Computed values

r2SCAN predicts that Pt2GaAl3 [Pmc21] has a free-carrier plasma frequency of 5.23 eV, an rms Fermi velocity ⟨v_F²⟩^(1/2) of 7.22 ×10⁵ m/s, a ρλ of 14.4 ×10⁻¹⁶ Ω m², an ωp,min of 4.96 eV, a largest principal plasma frequency of 5.63 eV and a figure of merit ρλ along the optimal transport axis of 13.2 ×10⁻¹⁶ Ω m².

PET-OMat-S (machine-learned potential) gives Hf3ZrC2S2 [P-6m2] (P-6m2 order with 20% unlike pairs) a formation energy of -1.38 eV atom⁻¹.

Experiment gives CdSe0.8Te0.2 (alloy, P63mc) a band gap of 1.56 eV (film, optical absorption). HSE06 gives Cd5Se4Te [R3m] a calculated lowest direct band-gap energy E_dir of 0.899 eV.

r2SCAN predicts that Ba2GaNbO6 [Fm-3m] (at 600 kelvin) has a frequency at 50% cumulative lattice thermal conductivity of 82 1/cm and a frequency at 90% cumulative lattice thermal conductivity of 305 1/cm.

PET-OMat-S (machine-learned potential) gives CuAl2-type FeGe2 (uniaxial strain ∥ [001]: -1.6%) an atomic volume of 14.4 Å³/atom.

r2SCAN predicts that cubic TiS2 [Fd-3m] (-1.6% uniaxial strain along [001]) has a strain-induced change in total energy of 1.124 meV/atom and a longitudinal stress in uniaxial tension (+) or compression (−) of -1.006 GPa.

PBEsol gives LaY3Hf4O14 [R-3m] (-1% (0001) biaxial strain) a strain-induced change in total energy of 3.109 meV/atom and an avg. in-plane stress (+ = tension) of -3.642 GPa.

r2SCAN predicts that AgMg2Nb2O8 [P-1] has a C45 of 2.6 GPa, a C46 of -3.4 GPa and a C56 of 2.4 GPa.

r2SCAN+rVV10 predicts that Pd substituting for Fe (8-fold site) in Fe3Al2Si3 [P-1] (1 in 12) has an energy of substitution of 0.52 eV.

In experiments on Bi2O3 (P21/c), the formation enthalpy is -573.9 kJ/mol. r2SCAN+rVV10 predicts that Bi2O3 [Cm] has a formation energy of -1.18 eV atom⁻¹.

In experiments on TiO2 (P42/mnm), the band gap is 3.0 eV (rutile, direct). MN12-L predicts that rutile TiO2 has a calculated bandgap of 2.70 eV.

r2SCAN gives Mg3Au2In3 [P-62m] a ρλ along the worst axis of 12.3 ×10⁻¹⁶ Ω m².

r2SCAN+U gives TlBa2Cr2F11 [I4/mmm] a me* (∥ ab) of 11 mₑ and a me*[001] of 6.7 mₑ.

LDA predicts that GaAl3N3P [Amm2] (remark: doubtful: it includes the strain energy of another functional's geometry) has a formation energy of -1.13 eV atom⁻¹.

r2SCAN+U gives SrVSiO5 [C2/c] a mh* (7° from a*) of 2.2 mₑ, a mh* along b of 13 mₑ and a hole effective mass mh* at 7° from [001] of 18 mₑ.

r2SCAN+rVV10 gives the (001) facet of beta-GeS2 [P21/c] (terminated by 3 S, with 2 S beneath) a cleavage energy per unit area of 12.1 meV/Å^2 and a mean tensile surface stress (τ11 + τ22)/2 of 0.0 N/m.